{"compound": "BaMn2P2O", "space_group": "P4/mmm", "method": "SevenNet-l3i5 (machine-learned potential)", "volume per atom [Å3/atom]": 17.3}
{"compound": "SnSe", "space_group": "I4/mmm", "method": "TM", "volume per atom [Å3/atom]": 27.8, "experiment": "SnSe (Fm-3m): volume = 27.27 Å³/atom (diffraction)"}
{"compound": "orthorhombic RhAsSe", "space_group": "Pna21", "method": "r2SCAN+rVV10", "volume per atom [Å3/atom]": 17.6}
{"compound": "PbRuO3", "space_group": "P21/m", "method": "MACE-MPA-0 (machine-learned potential)", "remark": "doubtful: it relaxed to a cell whose proportions differ from the given one's by over 8%", "volume per atom [Å3/atom]": 13.8}
{"compound": "ScTa4C5", "space_group": "I4/m", "method": "r2SCAN", "volume per atom [Å3/atom]": 11.2}
{"compound": "tetragonal Ru5Sn7", "space_group": "I4mm", "method": "r2SCAN", "volume per atom [Å3/atom]": 19.6}
{"compound": "rhombohedral Ag3TeSe", "space_group": "R32", "method": "r2SCAN", "volume per atom [Å3/atom]": 23.6}
{"compound": "Ga2Sn2Bi", "space_group": "P4/mbm", "method": "r2SCAN+rVV10", "volume per atom [Å3/atom]": 24.6}
{"compound": "YAuO2", "space_group": "R-3m", "method": "PBEsol", "volume per atom [Å3/atom]": 16.2}
{"compound": "NbMoSi", "space_group": "Pnma", "system": "at 5 GPa", "method": "PET-OMAD-S (machine-learned potential)", "volume per atom [Å3/atom]": 14.9}
{"compound": "Ti3GeN2", "space_group": "P63/mmc", "method": "r2SCAN", "volume per atom [Å3/atom]": 11.6}
{"compound": "rhombohedral BaAgF6", "space_group": "R-3m", "method": "PBEsol", "volume per atom [Å3/atom]": 14.5}
{"compound": "Mo3NbAl2N2", "space_group": "P3m1", "method": "PET-MAD-S 1.6 (machine-learned potential)", "volume per atom [Å3/atom]": 12.9}
{"compound": "NbCr3Al2C2", "space_group": "P3m1", "system": "-1% biaxial strain in the (0001) plane", "method": "PBEsol", "volume per atom [Å3/atom]": 11.5}
{"compound": "rhombohedral Tl3U3VSe8", "space_group": "R-3m", "method": "r2SCAN+rVV10", "volume per atom [Å3/atom]": 29.8}
{"compound": "hexagonal CaAl2P2", "space_group": "P63/mmc", "method": "HSE06", "volume per atom [Å3/atom]": 21.3}
{"compound": "monoclinic BiSc2F3", "space_group": "P2/m", "method": "r2SCAN+rVV10", "volume per atom [Å3/atom]": 19.8}
{"compound": "rhombohedral CoHfS3", "space_group": "R-3", "method": "r2SCAN+rVV10", "volume per atom [Å3/atom]": 18.8}
{"compound": "monoclinic K2H2TeS", "space_group": "Cm", "method": "PBEsol", "volume per atom [Å3/atom]": 24.0}
{"compound": "C14H16O4Se", "space_group": "C2/c", "method": "r2SCAN+rVV10", "volume per atom [Å3/atom]": 8.6}
{"compound": "monoclinic TaVMoSi6", "space_group": "P2", "method": "r2SCAN", "volume per atom [Å3/atom]": 13.5}
{"compound": "CaY2O4", "space_group": "Fd-3m", "method": "OFR2", "volume per atom [Å3/atom]": 15.5}
{"compound": "cubic Cs3TeO4Cl", "space_group": "P-43m", "method": "r2SCAN+rVV10", "volume per atom [Å3/atom]": 29.4}
{"compound": "tetragonal ZrAgAl", "space_group": "I4mm", "method": "HSE06", "volume per atom [Å3/atom]": 18.3}